| crystal | space group | case | method | remark | result | observed |
|---|---|---|---|---|---|---|
| Hf₃V₄P₄ | Immm | - | DFT-r2SCAN | - | unscreened plasma energy of the conduction electrons 2.47 eV; minimum Drude plasma frequency over polarization directions 2.26 eV; lowest bulk plasmon energy 20.55 eV; percentage of solar radiation absorbed by an opaque slab 43 %; luminous transmittance of a 10 nm thick film 21 %; hyperbolic spectral bandwidth Δ(ħω) 0.00 eV | - |
| RbSnIO₆ | P6₃22 | electron carriers | r²SCAN+SOC | - | S at carrier concentration 1e+18 cm⁻³ and T = 600 K -523 μV K⁻¹; S at carrier concentration 1e+19 cm⁻³ and T = 600 K -327 μV K⁻¹; S at carrier concentration 1e+20 cm⁻³ and T = 600 K -148 μV K⁻¹; S at carrier concentration 1e+21 cm⁻³ and T = 600 K -43 μV K⁻¹ | - |
| FeNbO4 | C2/m | at 300 K | r²SCAN+U | - | phonon thermal conductivity 8.8 W/m·K; lattice contribution to thermal conductivity in the isotopically pure limit 8.8 W/m·K; phonon thermal conductivity for a grain size of 100 nm 5.5 W/m·K; phononic thermal diffusivity 3.6 mm²/s; isochoric heat capacity per unit volume 2.45 MJ/(m³ K); anharmonic phonon linewidth as a percentage of phonon frequency (weighted by heat capacity) 2.3 | - |
| In5BrCl4 | I4/m | - | r²SCAN+rVV10 | - | main component V_zz of the EFG tensor at Br -2.38 ×10²¹ V/m²; EFG asymmetry parameter η at the Br site 0.00; Br quadrupolar coupling constant C_Q (absolute value) 17.8 MHz; frequency of the uppermost Br NQR line 8.89 MHz; main component V_zz of the EFG tensor at Cl -2.19 ×10²¹ V/m²; EFG asymmetry parameter η at the Cl site 0.87 | - |
| rhombohedral MoS₂ | - | applied [112̄0]–[0001] shear of +2.25% | r²SCAN+D3(BJ) | - | hole effective mass m_h* harmonically averaged over directions 0.708 m_0; strain energy per atom 0.497 meV atom⁻¹; τ_shear 0.397 GPa | unstrained MoS2 (2H, P63/mmc): hole mass 0.8 m_e (in the basal plane, 20 K, ARPES) |
| Cd₂SnS₄ | I4̄ | Sn-119 Moessbauer spectrometry | r²SCAN+rVV10 | - | δ_IS (Sn, rel. to CaSnO₃ or SnO₂) 1.32 mm/s; QS(Sn) 0.10 mm/s; main component V_zz of the EFG tensor at Sn -1.21 ×10²¹ V/m²; EFG asymmetry parameter η at the Sn site 0.00 | - |
| Li2YRhO4 | P2/m | on the lattice of Li2ScRhO4 | SevenNet-l3i5 (machine-learned potential) | without LO-TO splitting | highest phonon wavenumber at q = 0 (without LO–TO splitting) 573 cm-1 | - |
| ZrPt₆In | P4/mmm | - | DFT-r2SCAN | - | zirconium 4d occupation number per atom 2.9; Zr 4d-band center vs. E_F (occupied states) -3.72 eV; platinum 5d occupation number per atom 9.0; Pt 5d-band center vs. E_F (occupied states) -3.38 eV; indium 5s occupation number per atom 1.2; In 5s-band center vs. E_F (occupied states) -6.35 eV | - |
| interface of Ba₀.₅Pb₀.₅Hf₀.₅Ti₀.₅O₃ with SrTi₀.₅Hf₀.₅O₃, strained to KTaO₃ (001) | - | - | a dielectric-dependent hybrid+SOC | - | valence-band offset (Ba0.5Pb0.5Hf0.5Ti0.5O3 minus SrTi0.5Hf0.5O3) 0.808 eV; calculated E_g(Ba₀.₅Pb₀.₅Hf₀.₅Ti₀.₅O₃) 3.547 eV; calculated E_g(SrTi0.5Hf0.5O3) 4.735 eV | - |
| Sc2AlGa | Fm-3m | - | PET-OMat-S (machine-learned potential) | - | min. optical phonon freq. at Γ (imag. as negative) 178.5 cm-1 | - |
| Ba₃SrAm₂Ir₂O₁₂ | P4̄ | - | DFT-r2SCAN | - | nearest-neighbour bond length d(Ir–O) 1.97 Å; nearest-neighbour bond length d(Am–O) 2.21 Å; nearest-neighbour bond length d(Sr–O) 2.71 Å; nearest-neighbour bond length d(Ba–O) 2.78 Å | - |
| Sr₄Ti₃NbO₁₂ | Im3̄m | - | DFT-HSE06 | - | calculated band gap 0.0 eV | - |
| ordered Cd₀.₇₅Zn₀.₂₅O | P4̄3m | p-type carriers | r²SCAN+SOC | The undoped crystal's own electrons and holes change the coefficient by 10 μV/K or more up to 10¹⁹ per cm³ at 300 K, up to 10²⁰ at 600 K and up to 10²⁰ at 900 K, and the second set's often at heavier doping and lower temperature too. Those values, of which some even have their sign reversed, hang on the gap, and on giving electrons and holes the same relaxation time. r2SCAN usually makes a gap too narrow. HSE06 gives these bands a gap of 1.21 eV | largest ratio of power factor to scattering time at 300 K 20 ×10¹⁰ W/(m K² s); largest ratio of power factor to scattering time at 600 K 52 ×10¹⁰ W/(m K² s); largest ratio of power factor to scattering time at 900 K 75 ×10¹⁰ W/(m K² s) | - |
| CsCaFe₂Cl₈ | C2/m | - | r²SCAN+U+rVV10 | - | enthalpy of formation -1.7 eV/atom | - |
| YCuSe₂ | C2/m | Y_Cu defect, at the allowed chemical potentials that minimize its formation energy | r²SCAN with HSE06 band edges | further charges may be stable | defect formation energy of the +2 charge state for E_F at the valence band edge 1.34 eV; defect formation energy of the +1 charge state for E_F at the valence band edge 2.75 eV; defect formation energy of the 0 charge state for E_F at the valence band edge 4.58 eV | - |
| HfNb₃C₂N₂ | Cm | (0 1 0) facet, 6.1 Å thick film | DFT-r2SCAN | doubtful: the cells may differ in a second way, such as a distortion that only some of them made, so their differences needn't come from the stated change | surface energy per unit area 2.9 J m-2 | - |
| Ba₆Mg₇H₂₆ | Immm | - | DFT-r2SCAN | - | Fröhlich α (electrons) 2.17; electron polaron stabilization energy 219 meV; hole polaron coupling constant (Froehlich alpha) 3.53; E_bind of the hole polaron 362 meV; average LO phonon energy 98 meV | - |
| Mo₂C(010) contact to CaMg₂Sb₂(0001) | - | - | r²SCAN+rVV10 with HSE06 band edges | this method failed a lab check: a barrier's change between two metals on one substrate | φ_Bn 0.594 eV; φ_Bp 0.581 eV | - |
| Ni2PdPt | Pmmm | - | r²SCAN+SOC | - | orbital moment μ_L of Pd for spins parallel to the c axis 0.033 Bohr magnetons; m_L(Pt) with spins along the a direction 0.136 Bohr magnetons | - |
| SrIr₃B₂ | P6/mmm | - | DFT-r2SCAN | - | Drude plasma frequency 4.00 eV; root-mean-square Fermi velocity 7.10 ×10⁵ m/s; bulk resistivity × electron mean free path 22.8 ×10⁻¹⁶ Ω m²; ħω_p,min 3.86 eV; largest principal plasma frequency 4.08 eV; ρλ product along the best axis 22.3 ×10⁻¹⁶ Ω m² | - |
| Au3NO3Se | R3c | - | M06-2X | - | calculated E_g (direct) 4.565 eV | - |
| Co₄ZrTaSi₄ | Cmmm | (001) plane strained biaxially by +1.6%, remaining dimensions unchanged | PET-MAD-S 1.6 (machine-learned potential) | without LO-TO splitting | highest phonon wavenumber at q = 0 (without LO–TO splitting) 520 cm-1 | - |
| YAuGa₂ | Cmcm | - | DFT-r2SCAN | metallic, and in good metals electrons carry most of the heat | bulk modulus divided by modulus of rigidity 2.14; longitudinal wave velocity 4.19 km/s; transverse acoustic velocity 2.25 km/s; mean sound velocity v_m 2.51 km/s; Debye temperature (Θ_D) 280 K; minimum lattice thermal conductivity 0.68 W/m·K | - |
| double perovskite Sr₂SmSbO₆ | - | V_Sm defect | r²SCAN with HSE06 band edges | - | zero-phonon line energy E_ZPL for capture of an electron by the defect with charge -2 3.85 eV; relaxation energy E_rel (electron capture, initial charge -2) 1.34 eV; mean energy of the phonons coupled to electron capture by a center of charge -2 49 meV; Huang–Rhys factor (lower bound) for electron capture in the -2 charge state 27.4; configuration-coordinate crossing-point barrier for electron capture by the -2 charge state 1.17 eV; PL peak position for radiative electron capture by the -2 charge state 2.51 eV | - |